Computed values

Compound, Symmetry, Case, Functional, Remark, Result, measured
α-SnO, -, In_Sn–Vac_O complex, HSE, shallow levels aren't counted, most positive stable charge state 1 e; lowest stable net charge -1 e, -
NbW, P4/nmm, "(100)-oriented surface, 11.3 Å film", MS1, doubtful: it includes the strain energy of another functional's geometry, surface energy 2.9 J/m², -
CdO, P6_3mc, -, r²SCAN, -, rms displacement of Cd along c at 298 K 0.135 Å; rms displacement of Cd perpendicular to c at 298 K 0.136 Å; rms displacement of O along c at 298 K 0.132 Å; rms displacement of O perpendicular to c at 298 K 0.134 Å, -
ZrI2Br, Ama2, -, r2SCAN+rVV10, -, average partial charge on zirconium by Bader partitioning 1.73 e; average partial charge on iodine by Bader partitioning -0.55 e; average partial charge on bromine by Bader partitioning -0.64 e, -
Hg2CdZnS4, I-42m, Cr_Zn, r2SCAN with HSE06 band edges, further charges may be stable, "ZPL of the conduction-band-to-defect transition (initial charge state +2) 0.79 eV; E_rel (e⁻ capture at q = +2) 0.41 eV; ⟨ħω⟩ (e⁻ capture, initial q = +2) 30 meV; lower-bound Huang-Rhys factor for capture of an electron by the defect with charge +2 13.4; classical barrier for electron capture by multiphonon emission at a center of charge +2 0.09 eV; emission peak energy for radiative electron capture in charge state +2 0.38 eV", -
RhIr2Pt2, C2/m, -, r²SCAN, -, bulk modulus K 316 GPa, -
Ca2MgPd5Zn2, P4/mbm, -, r²SCAN, -, worst-axis ρ_0λ 20.1 ×10⁻¹⁶ Ω m², -
Im-3m Cr(110) on Pm-3m LaAlO3(110), -, -, r2SCAN+rVV10, -, minimum atom–atom distance between film and substrate 2.03 Å; interface dipole Δ 0.99 eV, -
K2NpW3O12, R-3m, -, r2SCAN+U, -, n(K 3p) per atom summed over filled states 6.0; K 3p-band center vs. VBM (occupied states) -13.24 eV; n(Np 6d) per atom summed over filled states 1.4; Np 6d-band center vs. VBM (occupied states) -3.89 eV; n(Np 5f) per atom summed over filled states 3.7; Np 5f-band center vs. VBM (occupied states) -0.71 eV, -
scheelite-type CaSeO4, -, Vac_Ca, r2SCAN with HSE06 band edges, further charges may be stable, unpaired-spin count for q = +1 1; unpaired-spin count for q = -1 1; unpaired-spin count for q = -2 0.00, -
CmI2Br, C2/m, -, HSE, -, calculated minimum vertical gap between the valence and conduction bands 3.86 eV; calculated E_g^SOC 3.44 eV, -
CoO, R-3m, -, HSE, -, maximum absolute site-projected moment within Co spheres 2.61 μ_B, "CoO (NaCl type): ordered moment 3.8 μB (for Co, low temperature, type 2 structure, moment 11.5 deg from [001], neutron diffraction)"
TaNiAs, Pnma, -, r2SCAN+SOC, "The undoped crystal's own electrons and holes change the coefficient by 10 μV/K or more up to 10²¹ per cm³ at 300 K, up to 10²¹ at 600 K and up to 10²¹ at 900 K, and the second set's often at heavier doping and lower temperature too. Those values hang on the overlap, and on giving electrons and holes the same relaxation time. r2SCAN can close a real gap. HSE06 gives these bands no gap", Seebeck coefficient S_c of the undoped material at room temperature 59 μV K⁻¹; Seebeck coefficient S_c of the undoped material at 600 K 47 μV K⁻¹; Seebeck coefficient S_c of the undoped material at 900 K 31 μV K⁻¹, -
LaIrSn2, Cmcm, -, r²SCAN, -, NN Ir–Sn separation 2.56 Å; NN La–Sn separation 3.43 Å, -
Li2In2GeS6, Cc, -, PBE0, -, atomic volume 23 A^3/atom, "volume 22.29 Å³/atom (296 K, diffraction)"
La3Co3Sb, P2_1/m, -, r²SCAN, -, maximum local spin magnetic moment μ_spin within a sphere 1.74 μ_B, -